DFT results

Formula, Space group, Case, Functional, Remark, Result, measured
erbium monosulfide, "Fm3̄m, no. 225", -, SCAN+rVV10, not the ground state, electronic density of states near the Fermi level (within about 0.2 eV) 3.361 states/eV per atom; Fermi-surface average of v_F 0.761 10⁵ m/s; spin polarization near the Fermi level -92.79 %; highest spin moment of any atom 2.575 Bohr magnetons, -
Ga₂Ti₆N, "P4/mmm, no. 123", -, r²SCAN, -, cell volume per atom 14.8 A^3/atom, -
NaHgMnCl5, C2/c, -, r2SCAN+U+rVV10 shifted to the HSE06 gap, -, direct absorption edge (α = 1 μm⁻¹) 3.52 eV; calculated absorption threshold measured from the band-gap energy 0.30 eV; direct absorption edge (α = 10 μm⁻¹) 4.09 eV; direct optical absorption coefficient α at λ = 589 nm 0.00 per μm; ideal solar cell efficiency for a 0.5 μm thick absorber with direct absorption only 1.2 %, -
Sr2Fe2OS2F2, I4/mmm, -, r²SCAN, -, E(VB) − E(VB−1) in the spin channel of the valence-band maximum 0.17 eV, -
LiC₂HO₂, "P1̄, no. 2", +3% strain applied along the [100] axis, GGA-PBEsol, -, ε_s 4.6, -
InZnCsCl₆, "P312, no. 149", "neutral F interstitial, 27-atom cell, chemical potentials of the pure elements", r²SCAN, doubtful: it includes the strain energy of another functional's geometry, E_form -1.15 eV, -
V2Fe5SiB2, P4/mbm, -, r²SCAN, -, B 2p orbital occupancy per atom 2.7; B 2p-band center vs. E_F (occupied states) -4.60 eV, -
copper molybdate-III, -, -, r²SCAN, -, cell volume per atom 11.1 A^3/atom, volume 11.13 Å³/atom (diffraction)
SnAl₃V₁₂, "Pmmm, no. 47", -, r²SCAN, -, calculated energy band gap 0.00 eV, -
C₈H₁₆Br₂CuN₈O₂, "P2₁/c, no. 14", -, r2SCAN+rVV10, -, depth of the opposite-spin VBM below the overall VBM 0.33 eV; opposite-spin conduction band edge above the CBM 2.02 eV, -
MnNa₃As₂, "Ibam, no. 72", -, r²SCAN, -, elastic tensor component C44 13.6 GPa; elastic tensor component C55 17.1 GPa; elastic tensor component C66 16.0 GPa, -
2H-tungsten diselenide, -, -, rev-vdW-DF2, -, cell volume per atom 20.7 A^3/atom, volume 20.26 Å³/atom (diffraction)